Calculated properties

With DFT-r2SCAN, we obtain for CaY3Co in Pm-3m a DOS(E_F) of 1.24 per eV per atom.
Calculations on RhZnLiF6 in P4_2nm, #102 with DFT-r2SCAN yield a CBM effective mass of 2.60 m0.
Calculations on Sc2Br3 in C2/m, #12 with r2SCAN+rVV10 yield a ⟨q_Bader⟩(Br) of -0.72 e.
With PET-OMat-S (machine-learned potential), we obtain for Ta2GeC in P63/mmc a lowest zone-centre optic mode frequency (negative when imaginary) of 65.86 1/cm.
Calculations on NpK5O5 in C2, #5 with r2SCAN shifted to the HSE06 gap yield a computed absorption threshold measured from the band-gap energy of 0.02 eV, a direct optical absorption onset E_onset at 10 μm⁻¹ of 4.38 eV, a direct absorption coefficient at 589 nm of 0.00 per μm and an ideal solar cell efficiency for a 0.5 μm thick absorber with direct absorption only of 14.6 %.
With DFT-PBEsol, we obtain for neutral Ge on the Ga site in GaV5Ge2 in C2/c, #15 (32-atom cell) a density of states within about 0.4 eV of the Fermi energy of 0.817 states/eV per atom.
As measured, unstrained Ti6O (P-31c) has a volume of 15.49 Å³/atom (diffraction). With DFT-r2SCAN, we obtain for Ti6O in P-31c, #163 (-1% biaxial strain in the (0001) plane) a volume of 15.1 Å3/atom.
Calculations on a-(Al2O3)0.41(Li2O)0.299(SiO2)0.291 with r2SCAN+rVV10 (remark: a learned potential made the glass) yield an average Al Born effective charge Z* of 2.59 e, an average Li Born effective charge Z* of 1.05 e, an average O Born effective charge Z* of -1.73 e and an average Si Born effective charge Z* of 3.05 e.
With DFT-r2SCAN, we obtain for AlPt3Ca2Si4 in P-4m2, #115 an Al quadrupolar coupling constant C_Q (absolute value) of 6.04 MHz and a position of the highest-frequency peak in the aluminum NQR spectrum of 1.81 MHz.
Calculations on the (111) surface of Ba2RuO2Se2 in C2/m (ending in O over Se) with DFT-r2SCAN yield an energy of occupied surface states above the valence band maximum of 0.15 eV and an azimuthally averaged tensile surface stress of 0.6 N/m.
With r2SCAN+SOC, we obtain for monoclinic thallium gallium diselenide a valence-band spin splitting Δ_v of 0.00 meV, a valence-band spin-splitting strength α_v of 0.00 eV Å, a SOC-induced conduction-band spin splitting of 0.00 meV and a CB spin-splitting coefficient α of 0.00 eV Å.
Calculations on VTe2 in P-3m1 with DFT (LDA) (remark: doubtful) yield a lowest zone-centre optic mode frequency (negative when imaginary) of 111.9 1/cm.
Calculations on Sn2CuPdLa in P2_1/m, #11 with DFT-r2SCAN yield a hyperbolic bandwidth of 0.00 eV and an average interband contribution to Im(ε) in the 800–2500 nm range of 21.
Calculations on a (001) slab of ZrHf2GeO8 in I-42m, #121 with band alignment (HSE06, as a correction to r2SCAN) yield a HSE06 conduction band offset relative to cubic SiC of 1.62 eV, a valence-band discontinuity ΔE_v seen by holes from cubic SiC (HSE06 hybrid functional) of 2.20 eV and a minimum band offset relative to cubic SiC at the most stable surface (HSE06) of 1.62 eV.
With MACE-MPA-0 (machine-learned potential), we obtain for Sc2GeSb in R-3m, #166 a bulk modulus K of 64 GPa.
With r2SCAN+rVV10, we obtain for CuRb2SbCl6 in Fm-3m, #225 a position of the highest-frequency peak in the chlorine NQR spectrum of 13.4 MHz.
Calculations on La4AsP3 in Cmmm with r2SCAN+rVV10 yield a reflectance (λ = 450 nm) of 31 %, a reflectance (λ = 550 nm) of 31 %, a reflectance (λ = 633 nm) of 33 % and a reflectance (λ = 650 nm) of 34 %.
Calculations on ZnCdMgTe3 in Cm, #8 with mTASK yield a CBM effective mass of 0.20 m0.
With DFT-r2SCAN, we obtain for AlPdRbF6 in Pnma, #62 an avg. on-site spring constant k of Rb of 23 N/m, an avg. on-site spring constant k of Pd of 227 N/m, an avg. on-site spring constant k of Al of 395 N/m and an avg. on-site spring constant k of F of 136 N/m.
In experiments on SrSe (Fm-3m), the cohesive energy is 4.02 eV per atom (heats of formation). Calculations on rock-salt SrSe in Fm-3m with diffusion Monte Carlo on cohesion (with LDA's fixed nodes) yield an atomisation energy per atom calculated with diffusion QMC of 4.56 eV per atom.
With r2SCAN+SOC, we obtain for n-type carriers in Al14Mg3O24 in Cm, #8 a Seebeck coefficient at 600 K and a carrier concentration of 1e+18 cm⁻³ of -466 uV/K, a Seebeck coefficient at 600 K and a carrier concentration of 1e+19 cm⁻³ of -271 uV/K and a Seebeck coefficient at 600 K and a carrier concentration of 1e+20 cm⁻³ of -105 uV/K.
Calculations on the 119Sn Mössbauer spectrum of Sr6SnSi2 in Immm with DFT-r2SCAN yield a ⟨δ⟩ relative to CaSnO3 or SnO2 of 1.98 mm/s.
With r2SCAN with HSE06 band edges, we obtain for Mg on In's site in CuInW2O8 in C2/c (in the growth that favours it most) an E_form at the VBM (q = 0) of 0.45 eV and an E_form at the VBM (q = -1) of 0.54 eV.
Calculations on Cu2YbSi2 in I4/mmm, #139 with DFT-r2SCAN yield a perceptual lightness L* of 71, an a* value of 2, a b* (CIELAB color) of 2 and a CIELAB chroma C* of 3.
With DFT-HSE06, we obtain for stannite-type ZnAg2GeSe4 a formation energy of -0.41 eV per atom.
Calculations on AuFe4 in I4/m, #87 with DFT-r2SCAN yield a magnitude of the Fe spin magnetic moment with spin-orbit coupling of 2.97 Bohr magnetons and a total spin moment (SOC included) of 11.56 μB per formula unit.
With DFT-r2SCAN, we obtain for Y4PdSn8 in Pmm2 an Y 4d partial density of states at the Fermi level per eV per Y atom of 0.44, a Pd 4d partial density of states at the Fermi level per eV per Pd atom of 0.17, a Sn 5s partial density of states at the Fermi level per eV per Sn atom of 0.033 and a Sn 5p partial density of states at the Fermi level per eV per Sn atom of 0.25.
With DFT-r2SCAN, we obtain for RuSc3Si3 in C2/m, #12 a ħω_p of 2.39 eV, an rms band velocity at the Fermi level of 3.04 ×10⁵ m/s, a ρ_0 × λ of 27.6 ×10⁻¹⁶ Ω m², a min. plasma freq. of 2.16 eV, a largest intraband plasma frequency of 2.70 eV and a resistivity scaling figure of merit ρλ for the best axis of 22.1 ×10⁻¹⁶ Ω m².
With DFT-r2SCAN, we obtain for Nb4Mo3Ru in Pmmm a plasma energy ħω_p of 6.0 eV, a Fermi-surface rms of the electron group velocity of 0.66 ×10⁶ m/s, an ω_log of 22 meV, an Allen–Dynes root-mean-square phonon frequency ω_2 of 24 meV, a product λ⟨ω²⟩ of electron-phonon coupling strength and mean-square phonon energy of 170 meV² and a phonon energy at which the cumulative electron-phonon coupling λ(ω) reaches half its total of 24 meV.
With optPBE-vdW, we obtain for NbCaSbO6 in Cm, #8 a formation energy of -2.52 eV per atom.
Calculations on n-type carriers in Bi2CdSr in I4/mmm, #139 with HSE06+SOC yield a maximum PF/τ at 300 K of 73 ×10¹⁰ W/(m K² s), a maximum PF/τ at 600 K of 100 ×10¹⁰ W/(m K² s) and a maximum PF/τ at 900 K of 100 ×10¹⁰ W/(m K² s).
Calculations on SrBa5As4 in Immm, #71 with r2SCAN+rVV10 yield a principal component of the electric field gradient at the strontium site of 10.6 ×10²¹ V/m², an asymmetry parameter of the electric field gradient at Sr of 0.15, a Sr quadrupolar coupling constant C_Q (absolute value) of 78.3 MHz and a position of the highest-frequency peak in the strontium NQR spectrum of 13.0 MHz.